Calculated properties

Crystal	Space group	Case	Theory	Volume [Å³ per atom]	observed
Tl2TeCl6	No. 225	-	r2SCAN+rVV10	27.8	volume 28.68 Å³/atom (diffraction)
face-centered cubic Pd	-	-	rSCAN	14.9	volume 14.75 Å³/atom (diffraction)
La3GeS2	No. 12	ordered, space group Immm	r²SCAN	27.4	-
Ag3Co4Ti	No. 139	-	PET-OMat-S (machine-learned potential)	14.0	-
OsK2O4	No. 12	-	r²SCAN	18.1	-
Pt2OsSb2As2Te2	No. 61	-	r2SCAN+rVV10	21.0	-
RbSc2Cl7	Cmmm	-3% biaxial strain in the (001) plane	r²SCAN	25.1	-
Sc3OS	No. 63	-	r²SCAN	16.4	-